Computed values

crystal & symmetry & case & method & atomic volume [Å³/atom] & experimental value \\
\hline
lonsdaleite (carbon) & P6$_{3}$/mmc & - & r2SCAN & 5.7 & volume 5.66 Å³/atom (diffraction) \\
Hf$_{4}$Ge$_{2}$Te$_{3}$ & P6$_{3}$/mmc & - & r²SCAN+rVV10 & 24.0 & - \\
SrCaPb & F$\bar{4}$3m & - & r2SCAN & 40.0 & SrCaPb (Pnma): volume 35.84 Å³/atom (diffraction) \\
BaUOsO$_{7}$ & Cmcm & - & r²SCAN+rVV10 & 13.9 & - \\
SrTa$_{2}$O$_{6}$ (strontium metatantalate) & Aea2 & - & PBE & 13.9 & SrTa2O6 (Pnma): volume 13.12 Å³/atom (diffraction) \\
Y$_{2}$CoRuI & P6$_{3}$mc & - & r²SCAN+rVV10 & 24.1 & - \\
LiThCuP$_{2}$ & Pnma & - & LDA & 16.6 & - \\
NiP$_{2}$O$_{6}$ (nickel metaphosphate) & C2/c & - & r²SCAN+U & 11.1 & - \\
ZnSe (zinc(II) selenide) & P6$_{3}$/mmc & - & LDA & 18.3 & ZnSe (F-43m): volume 22.76 Å³/atom (diffraction) \\
Na$_{2}$RuTaO$_{6}$ & R3 & - & r2SCAN & 12.5 & - \\
ordered Zn$_{0.75}$Cd$_{0.25}$Se & Cm & - & PET-OMAD-S (machine-learned potential) & 23.8 & - \\
ordered Ta$_{1.5}$Nb$_{0.5}$C & P3m1 & - & PET-OMat-S (machine-learned potential) & 14.0 & - \\
KAl(CO$_{3}$)$_{2}$ & R$\bar{3}$ & - & PBE & 11.9 & - \\
pyrochlore cadmium osmate & - & - & r2SCAN & 12.0 & - \\
B2NAs & P3m1 & - & GFN1-xTB (tight binding) & 9.8 & - \\
Ca$_{3}$La$_{3}$CdPb & R$\bar{3}$m & - & SevenNet-l3i5 (machine-learned potential) & 33.3 & - \\
CaCuGe & P4/nmm & - & r²SCAN+rVV10 & 19.6 & CaCuGe (Pna21): volume 19.46 Å³/atom (diffraction) \\
TlYO & P4/nmm & - & r²SCAN+rVV10 & 20.4 & - \\
Y$_{5}$Fe$_{2}$O$_{12}$ & C2/m & - & PBE+U & 12.8 & - \\
ordered PbS$_{0.5}$Se$_{0.5}$ & P3m1 & - & PET-OMat-S (machine-learned potential) & 35.2 & - \\
Ga$_{2}$Zr$_{4}$TiN$_{3}$ & R3m & - & PBE & 14.8 & - \\
KNaS & P4/nmm & - & r2SCAN & 25.8 & - \\
CuPF$_{4}$ & Cmmm & at 8 GPa & PBEsol & 11.6 & - \\
cinnabar-type mercuric telluride & - & - & PET-MAD-S 1.6 (machine-learned potential) & 33.3 & HgTe (F-43m): volume 33.50 Å³/atom (diffraction) \\
Sc$_{7}$Tl$_{3}$ & Immm & - & r2SCAN & 23.2 & - \\
LuFeSn & F$\bar{4}$3m & - & r2SCAN & 22.4 & - \\
PdAl & P2$_{1}$3 & - & r2SCAN & 14.4 & - \\
Ra2NiRhO6 & Fm-3m & - & r²SCAN+U & 13.5 & - \\
ε-tantalum mononitride & P$\bar{6}$2m & - & vdW-DF-cx & 11.3 & volume 11.34 Å³/atom (diffraction) \\
PtGaGe & F$\bar{4}$3m & - & r2SCAN & 17.7 & - \\
AgAl5S8 & C2 & - & r²SCAN+rVV10 & 21.1 & - \\
ordered Sc$_{0.5}$Ga$_{0.5}$N & R3m & - & PBEsol & 12.8 & - \\